Measured properties

compound, source, cell volume V [Å³]
"FeSb2 (Pnn2, 6 atoms per cell, diffraction)", measured, 121.9
"HfGe2Rh (Pbam, Z = 12, diffraction)", measured, 784.6
"BaLiBS3 (P21/c, Z = 4, diffraction)", measured, 514.5
"Eu2CdAs2 (Cmc21, 20 atoms per cell, 150 K, diffraction)", measured, 561.1
"H9PtC4N3Cl2 (C2/c, Z = 8, 120 K, diffraction)", measured, 1723
"KFe11O17 (D5_6, P63/mmc, 58 atoms per cell)", measured, 722.7
"Cu3P (high-temperature hexagonal, P-3m1, 8 atoms per cell, modification stable above 550 C)", measured, 104.2
"LiZnN (fluorite type, F-43m, Z = 4)", measured, 116
"MgPb2TeO6 (cubic, Fm-3m, 40 atoms per cell, 220 K)", measured, 508.9
"BaNiO3 (2H hexagonal perovskite, P63/mmc, Z = 2, powder, 300 K, XRD)", measured, 132.5
"V5SiB2 (T2, I4/mcm, Z = 4, X-ray powder diffraction)", measured, 364.2
"U2PdS4 (Fdd2, Z = 8, diffraction)", measured, 1182
"EuIO (P4/nmm, 6 atoms per cell)", measured, 146.5
"KLi2BO3 (Pnma, Z = 4, diffraction)", measured, 331
"GdNiB5O10 (P21/c, Z = 4, diffraction)", measured, 606
"CuMnP (orthorhombic Pnma, Pnma, Z = 4)", measured, 166.8
"C9H7Br2NO3 (P-1, 44 atoms per cell, 293 K, diffraction)", measured, 517.9
"C14H15OS (P-1, Z = 2, 293 K, diffraction)", measured, 617
"BaTb2Te4 (Pnma, Z = 4, diffraction)", measured, 986.2
"K2Ge4O9 (P-3c1, 90 atoms per cell, 295 K, diffraction)", measured, 1191
"C4H5O2 (P-1, 22 atoms per cell, 213 K, diffraction)", measured, 208.1
"AgBr (NaCl type, Fm-3m, Z = 4, 298 K)", measured, 192.3
"SrTl2Pd (Cmcm, 16 atoms per cell, 273 K, diffraction)", measured, 403.3
"Nd (dhcp, P63/mmc, 4 atoms per cell, 298 K)", measured, 136.6